First-principles data

Task: estimate the HISS result for orthorhombic AgCNS [Pnnm].
Answer: theoretical widest band gap in the vicinity of the Fermi level 3.998 eV and theoretical energy gap between occupied and unoccupied states 3.998 eV
As measured, AgCNS (C2/c) has a band gap of 3.4 eV (powder, nanostructure, diffuse reflectance).

Q: What does DFT (r2SCAN) give for V6SnP [Pm-3]?
A: The vanadium 3d density of states at the Fermi energy per eV per vanadium atom is 0.99, the tin 5s density of states at the Fermi energy per eV per tin atom is 0.009, the tin 5p density of states at the Fermi energy per eV per tin atom is 0.13 and the phosphorus 3p density of states at the Fermi energy per eV per phosphorus atom is 0.056.